First-principles data

trigonal SnAuPdLa (P-3m1) by r2SCAN → ΔE_hull 51 meV per atom, energy of cohesion 4.50 eV/atom, electronic DOS g(E_F) 0.65 per eV per atom, bare Sommerfeld coefficient 6.16 mJ/(mol K²), volumetric mass density 10.05 g/cm3, formation energy per atom including spin-orbit coupling -0.822 eV/atom
tetragonal PtNiSrSi2 (I-4m2) by r2SCAN → ΔE_hull 102 meV per atom, energy of cohesion 5.04 eV/atom, electronic DOS g(E_F) 0.55 per eV per atom, bare Sommerfeld coefficient 6.50 mJ/(mol K²), volumetric mass density 7.52 g/cm3, formation energy per atom including spin-orbit coupling -0.739 eV/atom
monoclinic SnRuY4 (C2/c) by r2SCAN → ΔE_hull 58 meV per atom, energy of cohesion 4.85 eV/atom, electronic DOS g(E_F) 0.76 per eV per atom, bare Sommerfeld coefficient 10.74 mJ/(mol K²), volumetric mass density 5.69 g/cm3, formation energy per atom including spin-orbit coupling -0.509 eV/atom
trigonal Ni2UBaAs2 (P-3m1) by r2SCAN → ΔE_hull 0.0 meV per atom, energy of cohesion 4.64 eV/atom, electronic DOS g(E_F) 0.50 per eV per atom, bare Sommerfeld coefficient 7.08 mJ/(mol K²), volumetric mass density 8.50 g/cm3, formation energy per atom including spin-orbit coupling -0.891 eV/atom
monoclinic Mo3Ti (P21/m) by r2SCAN → ΔE_hull 4 meV per atom, energy of cohesion 5.53 eV/atom, electronic DOS g(E_F) 0.58 per eV per atom, bare Sommerfeld coefficient 5.44 mJ/(mol K²), volumetric mass density 8.92 g/cm3
tetragonal AlPd12V3 (P4/mmm) by r2SCAN → ΔE_hull 4 meV per atom, energy of cohesion 4.54 eV/atom, electronic DOS g(E_F) 0.70 per eV per atom, bare Sommerfeld coefficient 26.6 mJ/(mol K²), volumetric mass density 10.38 g/cm3
hexagonal Cu2SrBa (P-6m2) by r2SCAN+rVV10 → ΔE_hull 5 meV per atom, energy of cohesion 3.14 eV/atom, electronic DOS g(E_F) 0.56 per eV per atom, bare Sommerfeld coefficient 5.24 mJ/(mol K²), volumetric mass density 4.48 g/cm3
monoclinic Zn9Fe3Hf (C2/m) by r2SCAN → ΔE_hull 73 meV per atom, energy of cohesion 2.62 eV/atom, electronic DOS g(E_F) 0.38 per eV per atom, bare Sommerfeld coefficient 11.7 mJ/(mol K²), volumetric mass density 8.45 g/cm3, formation energy per atom including spin-orbit coupling -0.035 eV/atom
hexagonal WHf6Sb2 (P-62m) by r2SCAN → ΔE_hull 83 meV per atom, energy of cohesion 6.02 eV/atom, electronic DOS g(E_F) 0.61 per eV per atom, bare Sommerfeld coefficient 12.96 mJ/(mol K²), volumetric mass density 12.89 g/cm3, formation energy per atom including spin-orbit coupling -0.320 eV/atom
tetragonal AlZnTi2 (P4/mmm) by r2SCAN → ΔE_hull 0.0 meV per atom, energy of cohesion 3.97 eV/atom, electronic DOS g(E_F) 0.28 per eV per atom, bare Sommerfeld coefficient 2.64 mJ/(mol K²), volumetric mass density 4.94 g/cm3
α-HgNa by r2SCAN → ΔE_hull 0.0 meV per atom, energy of cohesion 1.04 eV/atom, electronic DOS g(E_F) 0.35 per eV per atom, bare Sommerfeld coefficient 1.68 mJ/(mol K²), volumetric mass density 7.39 g/cm3, formation energy per atom including spin-orbit coupling -0.294 eV/atom; vs experiment: formation enthalpy = -47.3 kJ/mol (powder, 291 K, calorimetry)
HfNiPt (P4/nmm) by r2SCAN → ΔE_hull 83 meV per atom, energy of cohesion 6.39 eV/atom, electronic DOS g(E_F) 0.37 per eV per atom, bare Sommerfeld coefficient 2.61 mJ/(mol K²), volumetric mass density 14.91 g/cm3, formation energy per atom including spin-orbit coupling -0.824 eV/atom
tetragonal TiZr2N3 (I4/mmm) by r2SCAN → ΔE_hull 64 meV per atom, energy of cohesion 6.96 eV/atom, electronic DOS g(E_F) 0.38 per eV per atom, bare Sommerfeld coefficient 5.28 mJ/(mol K²), volumetric mass density 6.65 g/cm3
trigonal In2Zn2Ag4Mg3 (P-3m1) by r2SCAN → ΔE_hull 57 meV per atom, energy of cohesion 2.32 eV/atom, electronic DOS g(E_F) 0.23 per eV per atom, bare Sommerfeld coefficient 5.8 mJ/(mol K²), volumetric mass density 6.97 g/cm3
tetragonal Yb2Cs2AsP (P4mm) by r2SCAN+rVV10 → ΔE_hull 42 meV per atom, energy of cohesion 3.13 eV/atom, electronic DOS g(E_F) 0.35 per eV per atom, bare Sommerfeld coefficient 4.92 mJ/(mol K²), volumetric mass density 5.79 g/cm3, formation energy per atom including spin-orbit coupling -1.002 eV/atom
hexagonal AlMn2C (P63/mmc) by r2SCAN → ΔE_hull 0.0 meV per atom, energy of cohesion 4.62 eV/atom, electronic DOS g(E_F) 0.33 per eV per atom, bare Sommerfeld coefficient 3.12 mJ/(mol K²), volumetric mass density 5.47 g/cm3